| compound | space group | case | measured | functional | remark | calculated E_gap [eV] |
|---|---|---|---|---|---|---|
| Zr-Co-Bi compound Zr4CoBi2 | I4/mcm, No. 140 | - | - | r²SCAN | - | 0.00 |
| AgGa2AsSe2 | I-4m2, No. 119 | - | - | evGW@r²SCAN | - | 0.95 |
| ZnNb2Se4 | C2/m | - | - | HSE06 | - | 0.00 |
| Na3MoN3 | Cc | - | - | HSE06 | - | 2.52 |
| Sc2H2IBr3 | P3m1, No. 156 | - | - | rev-vdW-DF2 | - | 2.15 |
| double perovskite Sr2CaWO6 | P21/c, No. 14 | - | band gap = 3.6 eV (powder, diffuse reflectance) | GGA-PBE | - | 3.15 |
| AgAlO2 | P63/mmc | - | AgAlO2 (Pna21): band gap = 2.83 eV | MS-PBEl | - | 1.58 |
| Sr-Mg-Au compound SrMg9Au2 | I41/amd, No. 141 | - | - | HSE06 | - | 0.00 |
| GaAl4AsSb4 | Imm2, No. 44 | pressurized to 2 GPa | - | TASK | - | 1.49 |
| NaCaSb (sodium calcium antimonide) | P-62m, No. 189 | - | - | r²SCAN | - | 1.34 |
| Mn2Ta2CSi2 | I4/mmm, No. 139 | - | - | HSE06 | - | 0.00 |
| Mg2Hg2OF6 | Fd-3m | - | - | HSE06 | - | 2.87 |
| Sr2SnGeP4 | I-4 | - | - | AM05 | - | 0.65 |
| La4AsP2N | Cmcm, No. 63 | - | - | HSE06 | - | 0.39 |
| double perovskite NaLa2IrO6 | - | - | - | r²SCAN | - | 0.44 |
| Cs2GaSb2 | Pnma | - | - | HSE06 | - | 1.51 |
| Sr5V3O12F | P63/m, No. 176 | - | - | HSE06 | - | 5.79 |
| K3CrH7 (potassium chromium hydride) | Fmm2, No. 42 | - | - | r²SCAN | - | 3.02 |
| Gd2ZnTiO6 | P21/c | - | band gap = 3.8 eV (powder, diffuse reflectance) | HSE06 | - | 4.81 |
| Sr4GeSiB4O14 | P1, No. 1 | - | - | G0W0 with spin-orbit coupling | - | 7.79 |
| CoWN2 (cobalt tungsten nitride) | P63mc, No. 186 | - | - | GGA-PBEsol | not the ground state | 0.00 |
| Ca4MgIn3 | R-3m | - | - | r²SCAN | - | 0.00 |
| KNa2PuI6 (potassium sodium plutonium iodide) | R3, No. 146 | - | - | HSE06 | - | 2.88 |
| Mg2Al2O5 (magnesium aluminum oxide) | Ima2, No. 46 | - | - | r²SCAN | - | 4.13 |